DFT results

## Ga2Te5 (Pnnm)
HSE06 results
calculated direct gap E_g^dir: 1.52 eV
measured: Ga2Te5 (I4/m): smallest direct gap 1.36 eV (film, optical absorption corrected for scattering)

## AgAuF₃ (P2₁/c)
HSE06 results
calculated direct gap E_g^dir: 2.22 eV
calculated E_g^SOC: 2.06 eV
calculated SOC-corrected minimum direct gap: 2.20 eV

## Tl₂MnZr₂S₆ (C2/m)
HSE06 results
calculated direct gap E_g^dir: 1.84 eV
calculated E_g^SOC: 1.71 eV

## aluminum tantalate (AlTaO₄) (C2/m)
r2SCAN results
calculated direct gap E_g^dir: 4.95 eV

## molybdenum pentoxide (Mo₂O₅) (Pmmn)
r²SCAN+U+rVV10 results
calculated direct gap E_g^dir: 1.45 eV

## sodium hexafluoroiridate(IV) (Na₂IrF₆) (P3̄1m)
HSE06 results
calculated direct gap E_g^dir: 2.20 eV

## Ag₂CoTi₂S₆ (C2/m)
HSE06 results
calculated direct gap E_g^dir: 1.51 eV

## C₁₅H₉NO₃ (P2₁)
HSE06 results
calculated direct gap E_g^dir: 2.68 eV
calculated E_g^SOC: 2.68 eV

## Tl₂NiVF₆ (Fm3̄m)
HSE06 results
calculated direct gap E_g^dir: 2.71 eV
calculated E_g^SOC: 2.46 eV

## potassium tricyanomethanide (KC₄N₃) (P1̄)
HSE06 results
calculated direct gap E_g^dir: 5.11 eV
calculated E_g^SOC: 5.10 eV

## Rb₃Tl₃CdF₈ (R3̄m)
HSE06 results
calculated direct gap E_g^dir: 4.96 eV
calculated E_g^SOC: 4.78 eV
calculated SOC-corrected minimum direct gap: 4.78 eV

## rock salt silver fluoride
HSEsol results
calculated direct gap E_g^dir: 2.90 eV
measured: smallest direct gap 4.63 eV (single crystal, direct transition at zone centre)

## YAuSe₂ (Ima2)
r2SCAN results
calculated direct gap E_g^dir: 1.26 eV
calculated E_g^SOC: 1.02 eV

## Rb₄NaGeO₃(NH)(NH₂) (P1̄)
HSE06 results
calculated direct gap E_g^dir: 3.26 eV

## Ba₂LaNpO₆ (P2₁/c)
r2SCAN results
calculated direct gap E_g^dir: 1.11 eV
calculated E_g^SOC: 0.94 eV

## luzonite-type In₀.₂₅Ga₀.₇₅N
HSE06 results
calculated direct gap E_g^dir: 2.14 eV
measured: In0.25Ga0.75N (alloy, wurtzite, P63mc): band gap 2.71 eV (film, spectroscopic ellipsometry)

## Sr₃MoO₆ (R3̄)
HSE06 results
calculated direct gap E_g^dir: 3.92 eV
calculated E_g^SOC: 3.91 eV

## Ba₃Fe₂WO₉ (P6₃mc)
HSE06 results
calculated direct gap E_g^dir: 3.63 eV

## Ba₂GaBiO (P2₁/m)
HSE06 results
calculated direct gap E_g^dir: 0.62 eV
calculated E_g^SOC: 0.42 eV
calculated SOC-corrected minimum direct gap: 0.47 eV

## AgScSi₂O₆ (C2/c)
r2SCAN results
calculated direct gap E_g^dir: 3.56 eV

## Zr₃Te₂S₄ (P3m1)
HSE06 results
calculated direct gap E_g^dir: 0.37 eV
calculated E_g^SOC: 0.00 eV
mass density: 4.28 g/cm3
energy above the convex hull of competing phases: 13 meV/atom

## Rb₃GaBi₂ (Ibam)
HSE06 results
calculated direct gap E_g^dir: 0.48 eV
calculated E_g^SOC: 0.00 eV

## C₈H₈Cl₂CuNO₂ (P1̄)
r²SCAN+rVV10 results
calculated direct gap E_g^dir: 1.60 eV

## Rb₂CdPb (Cmcm)
HSE06 results
calculated direct gap E_g^dir: 0.60 eV
calculated E_g^SOC: 0.42 eV
calculated SOC-corrected minimum direct gap: 0.73 eV

## TiTaF₇ (P2₁)
r²SCAN+U+rVV10 results
calculated direct gap E_g^dir: 0.57 eV

## LaTiTaO6 (Pna21)
HSE06 results
calculated direct gap E_g^dir: 4.60 eV
calculated E_g^SOC: 4.58 eV
calculated SOC-corrected minimum direct gap: 4.59 eV

## Rb₃PaO₄ (Cmmm)
HSE06 results
calculated direct gap E_g^dir: 3.86 eV
calculated E_g^SOC: 3.73 eV
calculated SOC-corrected minimum direct gap: 3.73 eV

## orthorhombic perovskite yttrium indium oxide
GW (G0W0@r²SCAN) results
calculated direct gap E_g^dir: 4.74 eV
renormalisation factor Z at the valence-band maximum: 0.78
CBM quasiparticle weight Z: 0.83
calculated E_g^SOC: 4.74 eV
calculated SOC-corrected minimum direct gap: 4.74 eV
measured: YInO3 (P63cm): band gap 3.8 eV (powder, diffuse reflectance edge)

## Mn₂VF₈ (I4̄2m)
r²SCAN+U results
calculated direct gap E_g^dir: 1.07 eV

## Hg₂GeS₄ (I4̄2m)
HSE06 results
calculated direct gap E_g^dir: 2.06 eV
calculated E_g^SOC: 2.03 eV
mass density: 5.56 g/cm3
energy above the convex hull of competing phases: -1 meV/atom

## HfZr₂Au₄Sn₄ (I4̄2m)
HSE06 results
calculated direct gap E_g^dir: 1.12 eV
calculated E_g^SOC: 0.53 eV
calculated SOC-corrected minimum direct gap: 1.04 eV

## Li₃(NH₃)₁₂AsSe₄ (I4̄3m)
HSE06 results
calculated direct gap E_g^dir: 3.05 eV
calculated E_g^SOC: 3.00 eV